First-principles data

Formula, Space group, System, Theory, Remark, Result, lab value
ordered GeSe0.5S0.5, "Pmc21, orthorhombic", -, GW (G0W0@r2SCAN), -, calculated band gap 1.73 eV, "GeSe0.5S0.5 (alloy, Pnma): band gap 1.28 eV (optical absorption)"
TlAcSn2Cl8 (thallium actinium tin chloride), "P-1, triclinic", -, r2SCAN+rVV10, -, "electrons per atom (filled shells, Sn 5s) 1.8; band centre from the valence band top (filled shells, Sn 5s) -4.33 eV; electrons per atom (filled shells, Sn 5p) 1.5; electrons per atom (filled shells, Cl 3p) 5.4; band centre from the valence band top (filled shells, Cl 3p) -2.22 eV", -
caesium lead bromide (CsPbBr3), "Cmcm, orthorhombic", under uniaxial strain of +1% in the [100] direction, N12, -, volume 39.6 Å³/atom, unstrained CsPbBr3 (Pnma): volume 39.83 Å³/atom (diffraction)
La2Ni4PdP3 (lanthanum nickel palladium phosphide), "P-4m2, tetragonal", -, r2SCAN meta-GGA, -, interband ε2 (3 eV) 11; interband ε2 (5 eV) 8.7, -
Hf6MnTe2 (hafnium manganese telluride), "P-62m, hexagonal", -, r2SCAN meta-GGA, -, states at the Fermi level 0.49 per eV per atom, -
intermetallic FeCoNi4, "Pmmm, orthorhombic", -, MEAM (force field), -, volume 11.2 Å³/atom, -
intermetallic TaPtAl (1 1 0), "F-43m, cubic", film thickness 10.6 Å, PET-OMat-S (machine-learned potential), -, surface energy 2.21 J/m2, -
a-La0.35Sc0.26Ti0.23Zr0.16O1.69, -, -, r2SCAN+rVV10, a learned potential made the glass, mean Born charge (La) 4.27 e; mean Born charge (O) -2.54 e; mean Born charge (Sc) 3.79 e; mean Born charge (Ti) 4.47 e; mean Born charge (Zr) 4.98 e, -
NiCu6Au, P4/mmm, -, r2SCAN meta-GGA, -, interband ε2 (3 eV) 8.3; interband ε2 (5 eV) 5.9, -
CsNpO8S2, "P21/c, monoclinic", -, r2SCAN meta-GGA, -, bulk over shear modulus 1.96; longitudinal sound speed 3.25 km/s; transverse sound speed 1.79 km/s; mean sound speed 2.00 km/s; Debye temperature 239 K; minimum lattice thermal conductivity 0.61 W/(m K), -
monoclinic zirconium(IV) oxide, "P21/c, monoclinic", Si-Sr pair (Si_{Zr}–Sr_{Zr}), r2SCAN meta-GGA, the host may rearrange around Si_Zr–Sr_Zr(0); a level of Si_Zr–Sr_Zr may be missing, metastable transition level above valence band (0/-1) 0.93 eV, -
C16H16N2O4Zn, P2/c, -, r2SCAN+rVV10, -, field gradient Vzz (N) -5.87 ×10²¹ V/m²; field gradient's asymmetry (N) 0.07; quadrupole coupling size (N) 2.90 MHz; highest NQR line (N) 2.23 MHz; field gradient Vzz (Zn) 2.65 ×10²¹ V/m²; field gradient's asymmetry (Zn) 0.18, -